Simulation summary

HSE06 run on HfTe4Cl6 [P-1] finished: calculated band gap Eg = 1.6 eV
PBE run on CoCuAl2 [Pmc2_1] finished: calculated band gap Eg = 0.0 eV
PBE run on ZrCuPb [P6_3/mmc], -1.2% isotropic strain within the (0001) plane finished: calculated band gap Eg = 0.0 eV
PBE0@PBE run on BaSiO3 [Amm2], -1% isotropic strain within the (001) plane finished: calculated band gap Eg = 5.9 eV
PBE run on TiTa2Al [P4/mmm], in the TiW2Al lattice finished: calculated band gap Eg = 0.0 eV
r2SCAN run on PdB [P2_13] finished: calculated band gap Eg = 0.0 eV
r2SCAN+rVV10 run on Rb3InAs2 [Ibam] finished: calculated band gap Eg = 0.7 eV
PBE run on Y2MgCd2 [I4/mmm] finished: calculated band gap Eg = 0.0 eV
PBEsol run on Mg3Pd4Ga [Im-3m] finished: calculated band gap Eg = 0.0 eV
HSE06 run on KAg2PS4 [I-42m] finished: calculated band gap Eg = 2.2 eV [lab value: band gap = 2.92 eV (powder, optical absorption edge)]
HSE06 run on Na2PdH4 [P4/mmm] finished: calculated band gap Eg = 1.4 eV
PBEsol run on Ca2N [R-3m], at 1 GPa finished: calculated band gap Eg = 0.0 eV
PBEsol run on ZnTe finished: calculated band gap Eg = 1.3 eV [lab value: band gap = 2.25 eV (zinc blende)]
r2SCAN run on LaAcAl2O6 [P4/mmm] finished: calculated band gap Eg = 4.2 eV
HSE06@PBE run on MgZnO2 [P-4m2], +1.6% isotropic strain within the (100) plane finished: calculated band gap Eg = 3.6 eV [lab value: Mg0.5Zn0.5O (alloy): band gap = 4.5 eV (film, metastable solid solution)]
HSE06 run on RbK2Cu3P2 [R-3m] finished: calculated band gap Eg = 2.1 eV
PBEsol run on CsRbAgInBr6 [F-43m] finished: calculated band gap Eg = 0.0 eV
PBEsol run on HfTaC [P3m1] finished: calculated band gap Eg = 0.0 eV
PBE+D3(BJ) run on HfSeTe [R3m], on the lattice of MoSeTe finished: calculated band gap Eg = 0.0 eV
PBE run on BaRu2P2 [I4/mmm] finished: calculated band gap Eg = 0.0 eV
HSE06 run on alpha-Si3N4 [P31c] finished: calculated band gap Eg = 6.1 eV [lab value: optical gap = 5.6 eV (powder, diffuse reflectance edge)]
PBEsol run on marcasite-type RuAs2 [Pnnm], +1% biaxial strain in the (001) plane finished: calculated band gap Eg = 0.5 eV [lab value: unstrained RuAs2 (Pnnm): optical gap = 0.8 eV (300 K, direct, approximate)]
HSE06 run on GeF2 [P2_12_12_1] finished: calculated band gap Eg = 5.2 eV
HSE06 run on Cs2KIrF6 [Fm-3m] finished: calculated band gap Eg = 4.7 eV